Task: estimate the hybrid DFT (HSE06) result for Sr2MnWO6 (P21/c).
Answer: magnitude of the largest Mn magnetic moment within atomic spheres 4.22 Bohr magnetons
Experiment gives it an ordered moment of 4.54 μB (for Mn, 2.4 K, neutron powder diffraction).

Task: estimate the r2SCAN+D3(BJ)-ATM result for Cs4Rb2OTe2 (C2/m).
Answer: total (electronic + ionic) dielectric constant 9.8

Q: What does r2SCAN with HSE06 band edges give for Mg_Cu in stannite-type Cu2HgSnS4 (in the growth that favours it most) (remark: further charges may be stable)?
A: The midgap formation energy is 0.40 eV.

Task: estimate the r2SCAN+rVV10 result for Ba2TiSi2O8(100) deposited on CaF2(111).
Answer: ideal work of separation 0.535 J/m^2, shortest interatomic distance across the interface 2.24 Å and dipole-induced potential shift at the interface -0.114 eV

Q: What does r2SCAN+U give for CaV2O4 (P1)?
A: The stiffness matrix element C44 is 41.1 GPa, the stiffness matrix element C55 is 33.6 GPa, the stiffness matrix element C66 is 47.7 GPa, the stiffness matrix element C14 is 24.3 GPa, the stiffness matrix element C15 is 7.1 GPa and the stiffness matrix element C16 is -8.4 GPa.

Task: estimate the DFT (r2SCAN) result for BaPtSi3 (I4mm).
Answer: G 58.2 GPa, Young's modulus E 145 GPa, transverse contraction ratio 0.25, calculated density 7.01 g/cc, modulus of hydrostatic compression 96.2 GPa and universal anisotropic index 0.07

Q: What does hybrid DFT (HSE06) give for Al2NP (Pmn21) (+3% biaxial strain in the (001) plane, other dimensions held)?
A: The calculated bandgap is 0.95 eV.

Q: What does DFT (r2SCAN) give for AgPdF6 (P-1)?
A: The F_vib(50 K) is 52 meV per atom, the F_vib(100 K) is 49 meV per atom, the F_vib(200 K) is 35 meV per atom, the F_vib(298 K) is 13 meV per atom, the F_vib(600 K) is -95 meV per atom and the F_vib(1000 K) is -294 meV per atom.

Q: What does DFT-PBEsol give for ordered In0.5Ga0.5BiO4 (P-1)?
A: The frequency of the lowest Γ-point optical mode (negative values denote imaginary frequencies) is 65.65 1/cm.

Task: estimate the DFT (r2SCAN) result for HfNbFe4Sn2 (P4/mmm).
Answer: highest magnetic moment on any atom 2.12 Bohr magnetons, μ_0M_s 0.00 T, magnitude of the spin polarization at the Fermi level 0.00 % and energy gain of the FM state over the most stable alternative spin configuration -145 meV per magnetic atom

Q: What does DFT (r2SCAN) give for ZrNb2Mo (Immm)?
A: The hyperbolic bandwidth is 0.00 eV and the mean interband ε″ (800–2500 nm) is 36.

Task: estimate the r2SCAN+rVV10 result for Bi(0001) on TiSi2(001) (C54 structure).
Answer: ideal work of separation 1.05 J/m^2, Young–Dupré contact angle 0 degrees and interfacial separation 2.45 Å

Task: estimate the PET-OMAD-S (machine-learned potential) result for In3Ga2Al2As7 (I-4m2).
Answer: ΔE_f -0.28 eV atom⁻¹

Q: What does r2SCAN+rVV10 give for melt-quenched amorphous Si35Al5.2O23.3N36.4 (remark: a learned potential made the glass; this method failed its lab check; its conductivities tend to be low)?
A: The κ_AF at 300 K is 1.28 W/(m K) and the thermal diffusivity α at 300 K is 0.622 mm²/s.

Task: estimate the r2SCAN+rVV10 result for Sr2MnAlSe5 (Cmc21).
Answer: ⟨V_Bader⟩(Sr) 18.9 Å^3, ⟨V_Bader⟩(Mn) 12.0 Å^3, ⟨V_Bader⟩(Al) 6.1 Å^3 and ⟨V_Bader⟩(Se) 33.7 Å^3

Task: estimate the r2SCAN+rVV10 shifted to the HSE06 gap result for Tl3La2BiSe6 (C2/m).
Answer: calculated excess of the optical onset over the energy gap 0.89 eV, photon energy at which the direct absorption coefficient reaches 10 μm⁻¹ 2.54 eV, linear absorption coefficient (direct transitions, 589 nm) 0.00 per μm and ideal solar cell efficiency η (thickness L = 0.5 μm, direct absorption) 9.7 %